DFT results

At the DFT-PBE level, the (101̄1) face of LaRu₃Si₂ (P6/mmm, No. 191) shows a surface energy of 1.8 J/m².

At the DFT-HSE06 level, AsCdNTh (P4/nmm, No. 129) shows a calculated least direct gap of 1.44 eV, a density of 8.81 g/cm³ and an energy above competing phases of -69 meV/atom.

At the DFT-r2SCAN level, LaPtGe2 (Cmcm) shows a plasma energy in r2SCAN of 4.38 eV, a resistivity at 300 K of a square wire 8 nm wide in r2SCAN of 36.6 μΩ cm, a phonon-limited resistivity at 77 K by Ziman's formula in r2SCAN of 5.76 μΩ cm, a rise of the phonon-limited resistivity with temperature at 300 K in r2SCAN of 0.349 % per K, a Drude lifetime of the electrons at 300 K in r2SCAN of 8.6 fs and a ratio of the highest to the lowest resistivity by direction in r2SCAN of 2.75.

At the DFT-r2SCAN level, CuNpOP (P4/nmm, No. 129) shows a density of 9.72 g/cm³, an energy above competing phases of -30 meV/atom, a cohesive energy of 5.52 eV/atom and a states at Fermi level of 0.05 per eV per atom.

At the r²SCAN+D4 level, Cl₃GeH₃O (R3, No. 146) shows a net magnetic moment of 0.0 μB per atom.

At the r²SCAN+U level, Co₂O₅Rb₃ (P1, No. 1) shows a volume of 18 Å³ per atom.

According to DFT-PBE, the (100) surface of FeNi2 (I4/mmm) (3.8 Å film) has a spin polarisation near the Fermi level of -73.10 % and a largest spin moment on one atom of 2.891 μB.

According to DFT-r2SCAN, barium diazide (Ba(N₃)₂) (C2/m, No. 12) has a formation energy of -0.2 eV per atom. Measurements on Ba(N3)2 (P21/m) find a formation enthalpy of -22.3 kJ/mol (298.15 K).

At the DFT-r2SCAN level, indium oxide fluoride (InOF) (Cmmm, No. 65) shows a net magnetic moment of 0.0 μB per atom.

According to a learned potential, quasi-harmonic to first order, on a structure that the potential relaxed and DFT didn't, defect chalcopyrite cadmium indium telluride (I4̄, No. 82) has a mean linear thermal expansion at 300 K by a learned potential of 8.6 10⁻⁶/K, a mean linear thermal expansion from 300 to 1000 K by a learned potential of 8.8 10⁻⁶/K, a mean Grüneisen parameter at 300 K by a learned potential of 0.67, a thermal pressure coefficient at 300 K by a learned potential of 0.79 MPa/K, a thermal expansion along a at 300 K by a learned potential of 9.3 10⁻⁶/K and a thermal expansion along b at 300 K by a learned potential of 9.3 10⁻⁶/K.

At the DFT-r2SCAN level, AlNaO₄V (Cmc2₁, No. 36) shows a formation energy of -2.7 eV per atom.

According to r²SCAN+rVV10, Ac₃PSe₅Th (Pmn2₁, No. 31) has a density of 7.59 g/cm³, an energy above competing phases of 55 meV/atom and a cohesive energy of 5.68 eV/atom.

At the DFT-r2SCAN level, pyrite-type platinum diphosphide (Pa3̄, No. 205) shows a density of 9.10 g/cm³, an energy above competing phases of -352 meV/atom and a cohesive energy of 4.94 eV/atom. Experimentally, it has a density of 9.25 g/cm³ (pyrite).

According to rSCAN, ordered In₀.₅Al₀.₅P (P3m1, No. 156) has a volume of 23 Å³ per atom.

According to PBE0@PBE, CsRbGa6 (Cm) (+3.6% shear strain between [010] and [100]) (remark: doubtful: the k-points may have missed a band edge, or a crossing of bands) has a calculated band gap of 1.1 eV.

At the DFT-r2SCAN level, CoCrFeGe (I4̄m2, No. 119) shows a net magnetic moment of 0.0 μB per atom. Experiment gives CoCrFeGe (F-43m) a saturation moment per atom of 0.7625 μB (polycrystal, 1.8 K, VSM).